DFT results

When Ca₄BiAsBr₂ (space group P2/m, No. 10) is calculated with r2SCAN+rVV10, the cell volume per atom is 30.1 A^3/atom.
We ran r2SCAN+rVV10 on C14H22Cl4N4 (space group P-1) and found that its cell volume per atom is 10.0 A^3/atom. When it is measured, the volume is 10.56 Å³/atom (295 K, diffraction).
We ran MS-PBEl on wolframite-type manganese(II) molybdate (space group P2/c, No. 13) (biaxially strained by -0.75% in the (001) plane) and found that its cell volume per atom is 11.4 A^3/atom. Experimentally, unstrained MnMoO4 (C2/m) has a volume of 14.23 Å³/atom (diffraction).
We ran r2SCAN+rVV10 on Cs2SiCl6 (space group Fm-3m) and found that its cell volume per atom is 28.5 A^3/atom.
We ran r²SCAN on TaNb₅P₆ (space group Amm2, No. 38) and found that its cell volume per atom is 15.9 A^3/atom.
We ran r2SCAN+U on Mn₃OF₅ (space group P-1, No. 2) and found that its cell volume per atom is 12.3 A^3/atom.
We ran r2SCAN+rVV10 on K₂Ce₂NpS₆ (space group C2/m, No. 12) and found that its cell volume per atom is 29.6 A^3/atom.
When Cs₂CuNbSe₄ (space group Fddd, No. 70) is calculated with r2SCANh, the cell volume per atom is 34.4 A^3/atom. When it is measured, the volume is 33.39 Å³/atom (293 K, diffraction).
We ran r²SCAN on Ca2MoRuO6 (space group C2/m) and found that its cell volume per atom is 11.2 A^3/atom.
We ran r²SCAN on Pt₃Cu₄ (space group R3, No. 146) and found that its cell volume per atom is 13.3 A^3/atom.
When LuMgF₅ (space group P2₁/c, No. 14) is calculated with r²SCAN, the cell volume per atom is 12.5 A^3/atom.
When Mg₅Au₃Sn (space group P6₃/mcm, No. 193) is calculated with r²SCAN, the cell volume per atom is 19.4 A^3/atom.